Computed values

With HSE06 hybrid DFT, we obtain for SiNH [Iba2] a calculated bandgap energy of 6.47 eV. Calculations on Na2Se [Fm-3m] (on the lattice of Na2S) with GW (G0W0@PBEsol) yield a calculated bandgap energy of 4.00 eV. Calculations on Tb$_3$ONSe$_2$ [C2/m] with r2SCANh (remark: 4f levels left out) yield a calculated bandgap energy of 3.03 eV. With r2SCAN meta-GGA, we obtain for LiH$_5$TeO$_6$ [P1] a calculated bandgap energy of 4.00 eV. Calculations on Si$_3$H [P$\bar{3}$m1] (+2% biaxial strain in the (0001) plane) with GW (G0W0@PBEsol) yield a calculated bandgap energy of 1.45 eV. Calculations on Cs$_3$TlPoS [P$\bar{1}$] with HSE06 hybrid DFT yield a calculated bandgap energy of 2.15 eV. Calculations on RuAlN$_2$ [P$\bar{4}$m2] with DFT (PBEsol) yield a calculated bandgap energy of 0.00 eV. With HSE06 hybrid DFT, we obtain for Li$_2$CdGeSe$_4$ [I$\bar{4}$] a calculated bandgap energy of 2.84 eV. Experimentally, Li2CdGeSe4 (orthorhombic) has a band gap of 2.5 eV. With HSE06 hybrid DFT, we obtain for rubidium indium selenide [I$\bar{4}$2d] a calculated bandgap energy of 2.18 eV. With optB88-vdW, we obtain for YLu$_3$Pt$_4$Sb$_4$ [P$\bar{4}$3m] (remark: doubtful: the gap is so narrow that the bands may be crossed or inverted) a calculated bandgap energy of 0.09 eV. With r2SCAN+rVV10, we obtain for double perovskite Cs2AgAsCl6 [Fm-3m] a calculated bandgap energy of 1.42 eV. With HSE06 hybrid DFT, we obtain for copper silver sulfide [Cmcm] a calculated bandgap energy of 1.02 eV. In the lab, AgCuS (room-temperature orthorhombic (beta), Cmc21) shows a band gap of 1.25 eV (powder, 300 K, diffuse reflectance). Calculations on K$_3$PdH$_3$ [P4/mmm] with DD-r2SCANH with spin-orbit coupling yield a calculated bandgap energy of 2.23 eV. With HSE06 hybrid DFT, we obtain for BaLa2ZnS5 [I4/mcm] a calculated bandgap energy of 2.29 eV. With G0W0 with spin-orbit coupling, we obtain for LuTeF7 [P4212] a calculated bandgap energy of 8.49 eV. Calculations on HfZn$_2$ [Fd$\bar{3}$m] (on the lattice of HfW2) with r2SCAN meta-GGA yield a calculated bandgap energy of 0.00 eV. Measurements on unstrained HfZn2 (cubic Laves, MgCu2 type, Fd-3m) find a band gap of 0 eV (a metal, no gap). With HSE06 hybrid DFT, we obtain for rock salt cadmium(II) telluride [Fm$\bar{3}$m] (on the lattice of HgTe) a calculated bandgap energy of 0.00 eV. Experiment gives unstrained CdTe (F-43m) a band gap of 1.45 eV (bulk). With r2SCAN+rVV10, we obtain for NaTlPbO2 [P21/m] a calculated bandgap energy of 1.50 eV. With DFT (PBEsol), we obtain for δ-Ni$_2$Al$_3$ a calculated bandgap energy of 0.00 eV. With HSE06 hybrid DFT, we obtain for CsInTe$_3$ [P2$_1$/c] a calculated bandgap energy of 1.88 eV. With HSE06 hybrid DFT, we obtain for KY(TeO$_3$)$_2$ [Pnma] a calculated bandgap energy of 4.24 eV. Calculations on Rb$_2$TiVCl$_6$ [P$\bar{3}$m1] with r2SCAN+U+rVV10 yield a calculated bandgap energy of 1.86 eV. With HSE06+D3(BJ), we obtain for ordered Ga$_{0.25}$Al$_{0.75}$As [R3m] (on the lattice of InAl3As4) a calculated bandgap energy of 1.75 eV. Experimentally, unstrained Ga0.25Al0.75As (alloy, F-43m) has a band gap of 2.0 eV (300 K, indirect, Schottky barrier photoresponse). With r2SCAN meta-GGA, we obtain for W$_3$B [Pnma] (no spin) a calculated bandgap energy of 0.00 eV.